| Crystal | Space group | Case | Method | Result | measured |
|---|---|---|---|---|---|
| delafossite CuLaO2 | - | - | GGA-PBEsol | computed minimum direct band gap 2.387 eV | - |
| monoclinic USbAsO6 | Cm, #8 | - | HSE06+D3(BJ) | computed minimum direct band gap 2.860 eV | - |
| ZnInGaS4 | I-4 | - | r2SCAN meta-GGA | computed minimum direct band gap 2.198 eV | - |
| ZnAlSbTe | R3m | - | HSE12 | computed minimum direct band gap 2.270 eV; hole conductivity effective mass (directional harmonic mean) 0.224 m_0 | - |
| trigonal LaCaNaF6 | P3, #143 | -3% biaxial strain in the (0001) plane | GGA-PBEsol | computed minimum direct band gap 6.845 eV | - |
| cubic InIrZrMg | F-43m, #216 | +1.5% biaxial strain in the (001) plane | r²SCANh | computed minimum direct band gap 1.971 eV; E_strained − E_unstrained 3.021 meV atom⁻¹; mean biaxial stress (tension positive) 1.925 GPa | - |
| Ta4Ru2NiPdSn4 | I-4 | - | HSEsol | computed minimum direct band gap 1.216 eV | - |
| tetragonal SrHfO3 | I4/mcm | +1.5% uniaxial strain along [110] | HSE06 hybrid DFT | computed minimum direct band gap 5.625 eV; E_strained − E_unstrained 2.457 meV atom⁻¹; uniaxial normal stress (compression negative) 4.062 GPa | SrHfO3 (Pnma): band gap = 6.1 eV (film, spectroscopic ellipsometry) |
| rhombohedral RhYH6 | R-3m, #166 | - | HSE06 hybrid DFT | computed minimum direct band gap 2.977 eV | - |
| orthorhombic BeCsF3 | P212121, #19 | - | HSE06 hybrid DFT | computed minimum direct band gap 9.004 eV | - |
| CsRbO | R3m | (11-20) surface, 4.1 Å film | HSE06 hybrid DFT | computed minimum direct band gap 1.468 eV | - |
| trigonal Al2Mg2S3Te2 | P-3m1, #164 | at 4.5 GPa | vdW-DF-cx | computed minimum direct band gap 2.695 eV | - |
| tetragonal CdLiCsTe2(100) surface | I-4m2, #119 | 4.6 Å film | N12-SX | computed minimum direct band gap 2.821 eV | - |
| TiSOCl6 | P-1 | -2% biaxial strain in the (001) plane | HSE06+D3(BJ) | computed minimum direct band gap 3.697 eV | - |
| trigonal ZnHg5Se5Te | P3, #143 | +1% biaxial strain in the (0001) plane | HSE06 hybrid DFT | computed minimum direct band gap 0.154 eV | - |
| trigonal Mo2HfO8 | P-3m1, #164 | -2.4% biaxial strain in the (0001) plane | GGA-PBEsol | computed minimum direct band gap 3.370 eV | - |
| tetragonal ZnBeO2 | I-42d, #122 | - | BEEF-vdW | computed minimum direct band gap 2.795 eV | - |
| tetragonal Cd3MgS4 | I-42m, #121 | - | r2SCAN meta-GGA | computed minimum direct band gap 2.115 eV | - |
| tetragonal La3O4I | P4/mmm, #123 | on the lattice of La3O4At | HSE06 hybrid DFT | computed minimum direct band gap 4.107 eV | - |
| Sr2BiI | R-3m | - | rev-vdW-DF2 | computed minimum direct band gap 0.945 eV | - |
| trigonal ZnMg2O3 | P3m1, #156 | - | N12-SX | computed minimum direct band gap 3.898 eV | - |
| B3 BeS | - | +1% biaxial strain in the (111) plane | DD-r²SCANH | computed minimum direct band gap 7.385 eV | - |
| AlYO3 perovskite | - | at 9 GPa | DD-r²SCANH | computed minimum direct band gap 8.712 eV | - |
| monoclinic CO2 | C2/m, #12 | - | HSE06 hybrid DFT | computed minimum direct band gap 8.644 eV | - |